r2SCAN with the coupling to phonons run on PrAg2In (Fm-3m) finished: Sommerfeld coefficient γ (r2SCAN, SOC-corrected where applicable) = 4.71 mJ/(mol K²); vs observed: Sommerfeld coefficient = 6480 mJ/(mol K²) (Heusler, approximate, apparent heavy-fermion value, earlier lower-quality samples)
r2SCAN with the coupling to phonons run on Al₂Si₂Y (P3̄m1, No. 164) finished: Sommerfeld coefficient γ (r2SCAN, SOC-corrected where applicable) = 4.63 mJ/(mol K²); vs observed: Sommerfeld coefficient = 5.9 mJ/(mol K²) (CaAl2Si2 type, polycrystal, trace of Al impurity, relaxation calorimetry)
r2SCAN with the coupling to phonons run on fcc In, spin-orbit: if heavy finished: Sommerfeld coefficient γ (r2SCAN, SOC-corrected where applicable) = 2.62 mJ/(mol K²); vs observed: In (I4/mmm): Sommerfeld coefficient = 1.672 mJ/(mol K²)
r2SCAN with the coupling to phonons run on C40 Si₂V, spin-orbit: if heavy finished: Sommerfeld coefficient γ (r2SCAN, SOC-corrected where applicable) = 6.31 mJ/(mol K²); vs observed: Sommerfeld coefficient = 6.06 mJ/(mol K²) (low-temperature specific heat)
r2SCAN with the coupling to phonons run on β-MoB (Cmcm), spin-orbit: if heavy finished: Sommerfeld coefficient γ (r2SCAN, SOC-corrected where applicable) = 3.16 mJ/(mol K²); vs observed: MoB (phase not stated): Sommerfeld coefficient = 2.32 mJ/(mol K²)
r2SCAN with the coupling to phonons run on Rh₃Ru (R3̄m, No. 166), spin-orbit: if heavy finished: Sommerfeld coefficient γ (r2SCAN, SOC-corrected where applicable) = 15.52 mJ/(mol K²); vs observed: Rh0.75Ru0.25 (alloy, Fm-3m): Sommerfeld coefficient = 4.385 mJ/(mol K²) (low-temperature specific heat)
r2SCAN with the coupling to phonons run on hexagonal close-packed Al finished: Sommerfeld coefficient γ (r2SCAN, SOC-corrected where applicable) = 1.31 mJ/(mol K²); vs observed: Al (Fm-3m): Sommerfeld coefficient = 1.35 mJ/(mol K²) (from the low-temperature heat capacity)
r2SCAN with the coupling to phonons run on D022-Ga₃Ti (I4/mmm, No. 139) finished: Sommerfeld coefficient γ (r2SCAN, SOC-corrected where applicable) = 3.75 mJ/(mol K²); vs observed: Sommerfeld coefficient = 3.6 mJ/(mol K²) (tetragonal)